DFT results

crystal, symmetry, system, functional, remark, calculated band gap [eV], experiment
Bi₂SbS₂, #12, -, LDA, -, 0.16, -
ordered PbGe₃.₅Si₀.₅, #8, -, HSE06, -, 0.00, -
La₂Pt₂SbP, #156, "(11-20) face, 6.6-Å-thick slab", optB88-vdW, doubtful: the gap is so narrow that the bands may be crossed or inverted, 0.09, -
Y₃ScO₆, #148, -, HSE06, -, 6.22, -
Rb₂TeO₂F₄, #87, "-2.25% strain along [100], no Poisson relaxation", DD-r2SCANH, -, 8.70, -
Li₄TiS₄, #121, -, optB88-vdW, -, 2.35, -
TaTi₃P₄, #5, -, SCAN, -, 0.00, -
delafossite silver aluminate, #166, "-2.25% strain along [1-100], no Poisson relaxation", SOGGA11-X, -, 4.93, "unstrained AgAlO2 (3-layer polytype, R-3m): band gap = 3.2 eV (powder, diffuse reflectance)"